{"formula": "CsGeI3", "sg": "R3m", "xc": "AM05", "lattice parameter a [Å]": 8.393, "c [Å]": 10.707, "lab value": "a = 8.358, c = 10.61 Å (293 K, diffraction)"}
{"formula": "Fe2AlGe", "sg": "Fm-3m", "xc": "DFT-r2SCAN", "lattice parameter a [Å]": 5.660}
{"formula": "cubic TmNi4Au", "sg": "F-43m, no. 216", "case": "Cd(Au) defect, 1 out of 4", "xc": "DFT-PBEsol", "lattice parameter a [Å]": 6.856, "average distance from the dopant site to its 16 nearest neighbors [Å]": 2.882, "change in average atomic volume [%]": 0.552}
{"formula": "cubic Cs2KTiF6", "sg": "Fm-3m, no. 225", "xc": "DFT-r2SCAN", "lattice parameter a [Å]": 9.094, "theoretical density [g/cm^3]": 4.122, "average nearest-neighbor distance ⟨dNN⟩ [Å]": 2.290, "lab value": "a = 9.12 Å (cubic elpasolite)"}